compound	space group	system	theory	remark	result	experimental value
orthorhombic BaPbAl$_4$O$_8$	Imm2, no. 44	-	DFT (r2SCAN)	-	electron effective mass 1.13 electron masses	-
orthorhombic K$_4$CaZnO$_4$	I222, no. 23	-	hybrid DFT (HSE06)	-	calculated least direct gap 3.68 eV; density 2.94 g/cm³	-
orthorhombic NbWMo	Fmm2, no. 42	(010) face, d$_{slab}$ = 11.3 Å	DFT (PBEsol)	-	surface energy 3.08 J/m²	-
cubic KBaAs	F-43m, no. 216	-	hybrid DFT (HSE06)	-	calculated least direct gap 1.95 eV	-
Heusler TiCo$_2$Sn	Fm-3m, no. 225	-	DFT (PBE)	-	mean Fermi velocity 3.192 10⁵ m/s; largest spin moment on one atom 1.101 μB	ordered moment 1.03 μB (for Co, Moment per Co)
tetragonal sodium lutetium double tungstate (NaLuW$_2$O$_8$)	I-4, no. 82	-	DFT (r2SCAN)	-	density 7.83 g/cm³; energy above competing phases 6 meV/atom; cohesive energy 6.39 eV/atom	-
hexagonal molybdenum disulphide (MoS$_2$)	P6$_3$/mmc, no. 194	-	DFT-LDA	-	density 5.21 g/cm³	density 5060 kg/m³, or 5.06 g/cm³ (hexagonal, 298 K)
L12 PtCu$_3$	-	under 4.5 GPa pressure	DFT (PBEsol)	doubtful	density of states within about 0.2 eV of the Fermi level 0.464 states/eV per atom; mean Fermi velocity 5.166 10⁵ m/s	-